Sn2Ru (space group I4/mcm, tetragonal), lead at the ruthenium position (Pb_Ru), 1 in every 8 substituted; r2SCAN; density of states within about 0.4 eV of the Fermi level: 0.448 states/eV per atom
PtPd2TeS5 (space group Cm, monoclinic); SCAN+rVV10; density of states within about 0.4 eV of the Fermi level: 0.234 states/eV per atom; energy of mixing from Pt3TeS5 and Pd3TeS5 in the Cm structure: -12.99 meV/atom
Pt3GaO8 (space group R-3m); LDA; density of states within about 0.4 eV of the Fermi level: 0.588 states/eV per atom
Y4Hf3ZrSb4 (space group C2/m); HISS; density of states within about 0.4 eV of the Fermi level: 0.717 states/eV per atom
Pt6NiFe5 (space group Immm, orthorhombic); r2SCAN (remark: not the ground state); density of states within about 0.4 eV of the Fermi level: 0.573 states/eV per atom; spin polarisation near the Fermi level: -51.09 %; largest spin moment on one atom: 3.405 μB
CaAl3Ge (space group P1), As substituting for Ge, 11.1% As; HSE06; density of states within about 0.4 eV of the Fermi level: 0.350 states/eV per atom
Pt5YAs (space group P4/mmm, tetragonal), neutral yttrium vacancy (V_Y), 28 atoms per supercell; r2SCAN; density of states within about 0.4 eV of the Fermi level: 0.342 states/eV per atom
Pd5PtLa8 (space group I-4, tetragonal), neutral lanthanum vacancy (V_La) (next to 2 Pd and 1 Pt), 28 atoms per supercell; optB88-vdW; density of states within about 0.4 eV of the Fermi level: 0.907 states/eV per atom
Ni8Pd3Co (space group C2/m, monoclinic); PBEsol; density of states within about 0.4 eV of the Fermi level: 1.441 states/eV per atom; spin polarisation near the Fermi level: -64.94 %; shear modulus (Hill average): 94.54 GPa; Young's modulus (Hill average): 248.1 GPa; highest zone-centre vibration of the computed cell: 299.5 cm⁻¹; largest spin moment on one atom: 1.909 μB
TaSi2 (space group Fddd, orthorhombic); r2SCAN; density of states within about 0.4 eV of the Fermi level: 0.251 states/eV per atom; highest zone-centre vibration of the computed cell: 437.3 cm⁻¹
Sn3Rh5 (space group Cmmm, orthorhombic), platinum at the rhodium position (Pt_Rh) (next to 6 Rh and 6 Sn), 1 in every 20 substituted; r2SCAN+SOC; density of states within about 0.4 eV of the Fermi level: 0.473 states/eV per atom
La5YAu4Ga2 (space group I4mm); PBEsol (remark: doubtful: the average over energy may be far from the value at the Fermi level itself, and can even change the other way); density of states within about 0.4 eV of the Fermi level: 0.829 states/eV per atom
HfZrSe3Te (space group P-3m1), neutral Hf vacancy, 36-atom cell; OFR2; density of states within about 0.4 eV of the Fermi level: 0.369 states/eV per atom
Ga3ZnLa (space group P-1, triclinic), neutral zinc vacancy (V_Zn), 30 atoms per supercell; r2SCAN; density of states within about 0.4 eV of the Fermi level: 0.302 states/eV per atom
NiAs-type NiTe (space group P63/mmc, hexagonal); LDA; density of states within about 0.4 eV of the Fermi level: 0.644 states/eV per atom
Ti2Hf2C3N (space group R-3m, rhombohedral), neutral hafnium vacancy (V_Hf), 32 atoms per supercell; rev-vdW-DF2; density of states within about 0.4 eV of the Fermi level: 0.268 states/eV per atom
Ag3CuTi4Zr4 (space group Cm, monoclinic), under biaxial strain of +3% in the (010) plane; PBEsol; density of states within about 0.4 eV of the Fermi level: 0.905 states/eV per atom; energy relative to the unstrained cell: 13.40 meV/atom; mean in-plane stress, positive in tension: 3.760 GPa
Ni2Co2RuSi10 (space group R3m, rhombohedral), under biaxial strain of -3.6% in the (0001) plane; r2SCAN; density of states within about 0.4 eV of the Fermi level: 0.238 states/eV per atom; energy relative to the unstrained cell: 39.91 meV/atom; mean in-plane stress, positive in tension: -12.79 GPa
Y4CSeS (space group Imma, orthorhombic); OFR2; density of states within about 0.4 eV of the Fermi level: 0.541 states/eV per atom
cubic ZrN; r2SCAN+SOC; density of states within about 0.4 eV of the Fermi level: 0.306 states/eV per atom
L10 PdFe, moments aligned in the same direction; PBEsol; density of states within about 0.4 eV of the Fermi level: 0.743 states/eV per atom; spin polarisation near the Fermi level: -58.43 %; largest spin moment on one atom: 2.875 μB; vs expt.: PdFe (P4/mmm): ordered moment = 3.01 μB (for Fe, extrapolated from room temperature to 0 K, by neutron diffraction)
Ba2CrNbS6 (space group Fm-3m); LDA (remark: not the ground state); density of states within about 0.4 eV of the Fermi level: 0.443 states/eV per atom; spin polarisation near the Fermi level: 32.62 %; largest spin moment on one atom: 2.683 μB
W8SiC3 (space group R-3m); r2SCAN+rVV10; density of states within about 0.4 eV of the Fermi level: 0.570 states/eV per atom
Ni10SeS7 (space group P1); HSE06; density of states within about 0.4 eV of the Fermi level: 0.346 states/eV per atom
ZrHfO (space group P3m1, trigonal); LDA (VWN); density of states within about 0.4 eV of the Fermi level: 0.324 states/eV per atom
Nb4Hf3N7 (space group R-3m, rhombohedral), pressurized to 6 GPa; SOGGA; density of states within about 0.4 eV of the Fermi level: 0.387 states/eV per atom
Cu2AgI2Br2 (space group P-42m, tetragonal), 2/2 SL; GFN1-xTB (tight binding); density of states within about 0.4 eV of the Fermi level: 1.871 states/eV per atom
Sn3Ni12Sb (space group P4/mmm, tetragonal); PBEsol; density of states within about 0.4 eV of the Fermi level: 0.611 states/eV per atom; shear modulus (Hill average): 90.44 GPa; Young's modulus (Hill average): 234.5 GPa; elastic constant C11: 288.1 GPa; elastic constant C12: 143.2 GPa; elastic constant C13: 144.5 GPa
CuPdRh6 (space group C2/m, monoclinic), C2/m chemical order, 50% hetero-pairs; HSE06; density of states within about 0.4 eV of the Fermi level: 0.901 states/eV per atom
IrCoAg2Te4 (space group P2/m, monoclinic); r2SCAN; density of states within about 0.4 eV of the Fermi level: 0.213 states/eV per atom; energy of mixing from AgIrTe2 and AgCoTe2 in the R-3m structure: 9.879 meV/atom
FeN4 (space group P-1, triclinic), carbon at the nitrogen position (C_N) (3-fold site), 1 in every 28 substituted; PBEsol; density of states within about 0.4 eV of the Fermi level: 0.289 states/eV per atom; spin polarisation near the Fermi level: -34.01 %; net spin moment of the cell: 1.871 μB; largest spin moment on one atom: 0.415 μB
UPdSb2 (space group P4/nmm); PBEsol+SOC; density of states within about 0.4 eV of the Fermi level: 1.457 states/eV per atom; largest spin moment on one atom: 1.419 μB; largest orbital moment on one atom, in size: 2.449 μB